Computed values

1. Th-Mn compound Th6Mn23 [Fm-3m]: r²SCAN bandgap calculated with spin–orbit coupling (SOC) 0.00 eV
2. Mg2FeV3O11 (magnesium iron vanadium oxide) [P-1]: HSE computed E_g^dir 3.49 eV
3. wurtz-stannite Cu2ZnSiS4: HSE atomic volume 18 A^3/atom; vs experimental value: volume 18.26 Å³/atom (296 K, diffraction)
4. MoSi2 on Si (110), with Se segregation: r²SCAN interfacial energy σ 1.64 J/m^2
5. HfVSb (hafnium vanadium antimonide) [I4/mmm], ε_biax = +0.5% in the (110) plane: PBEsol+DMFT highest long-lived on-site d-electron moment in the paramagnetic (PM) phase 0.263 Bohr magnetons, largest instantaneous d-electron local moment 1.853 Bohr magnetons, quasi-particle mass in units of the bare band mass 1.232
6. PtGeS [Pca2_1]: r²SCAN stiffness matrix element C44 70.5 GPa, stiffness matrix element C55 69.7 GPa, stiffness matrix element C66 71.5 GPa
7. Pb2O3 [Cmcm]: r2SCAN+rVV10 rate of change of the band gap with pressure 0.6 meV/GPa, computed band gap volume deformation potential -0.05 eV, computed dE_g^dir/d ln V -0.87 eV, bulk modulus 81.6 GPa
8. Zn-Ga-Al compound Zn2GaAl2 [C2/m]: r²SCAN energy width ΔE of the hyperbolic window 0.00 eV, absorptive part ε_2 of the interband dielectric function averaged from 800 to 2500 nm 80
9. GaP (gallium phosphide), cadmium–hydrogen defect pair (Cd_Ga–H_i): HSE net magnetic moment of the defect with charge 0 0 Bohr magnetons, net magnetic moment of the defect with charge -2 0 Bohr magnetons
10. Mg-Ti-In compound Mg2TiIn4 [I4/mmm]: r2SCAN with the coupling to phonons γ (r2SCAN, with SOC correction if any) 5.95 mJ/(mol K²)
11. Ca-Pd-Au compound Ca2Pd5Au12 [R-3m]: r²SCAN minimum palladium–gold bond distance d_min 2.72 Å, shortest Pd–Pd distance 2.78 Å, minimum calcium–palladium bond distance d_min 3.09 Å
12. Zr-Cu-Au compound Zr4Cu3Au [Pmm2]: r²SCAN E_f -0.2 eV/atom
13. CrSnVO6 [P42nm]: r2SCAN+U E_hull 92 meV atom⁻¹, D_calc 5.56 g cm⁻³, ΔH_f (incl. SOC) -2.139 eV/atom
14. NiV2S4 [Fd-3m]: r²SCAN saturation magnetic polarisation J_s 0.20 T, spin polarization at the Fermi level 95 %
15. ZnV2O4 (zinc vanadium oxide) [P1]: r2SCAN+U minimum vanadium–oxygen bond distance d_min 1.90 Å, minimum zinc–oxygen bond distance d_min 1.93 Å
16. FrHg3F9 (francium mercury fluoride) [P6/mmm]: r²SCAN Hg 5d PDOS at E_F (states/eV/Hg atom) 0.47, F 2p PDOS at E_F (states/eV/F atom) 0.28
17. Ti-Ni-Pd compound Ti2NiPd9 [P4/mmm]: r²SCAN ρλ along the worst axis 27.6 ×10⁻¹⁶ Ω m²
18. Ti3Fe4Ge2Si2 [Immm]: r²SCAN ρλ along the worst axis 76.1 ×10⁻¹⁶ Ω m², transport spin polarization 1 %
19. C8H6Br2CdN4 [Cmcm]: r2SCAN+rVV10 hole effective mass along c 0.57 mₑ, m_h* along b 23 mₑ, a-axis hole effective mass 30 mₑ
20. Nb-Ni-Pt compound Nb2Ni2Pt [P4/mbm]: r²SCAN ⟨q_Bader⟩(Nb) 1.39 e, ⟨q_Bader⟩(Ni) -0.79 e, ⟨q_Bader⟩(Pt) -1.20 e
21. BaRuVO6 (barium ruthenium vanadium oxide) [P312]: r²SCAN avg. Bader vol. (Ba) 25.4 Å³, avg. Bader vol. (Ru) 10.0 Å³, avg. Bader vol. (V) 6.3 Å³, avg. Bader vol. (O) 14.6 Å³
22. In3GaTeSe3 [R3m], -0.8% uniaxial strain along [11-20]: HSE06+D3 unit cell dimension c 51.68 Å, D_calc 5.363 g cm⁻³, average nearest-neighbor distance 2.646 Å, shortest Se nearest-neighbour distance 2.540 Å, maximum distance from Se to its first-shell neighbors 2.642 Å, mean transverse strain ε_trans 0.239 %
23. Zr5Si3 (10-10) on top of Ca3PN (110): r2SCAN+rVV10 closest atomic contact across the interface 2.02 Å, interfacial dipole shift 2.40 eV
24. C13H9IN2O2 [P-1]: r2SCAN+rVV10 E_hull 405 meV atom⁻¹, energy of cohesion 5.09 eV/atom, D_calc 1.96 g cm⁻³, ΔH_f (incl. SOC) 0.026 eV/atom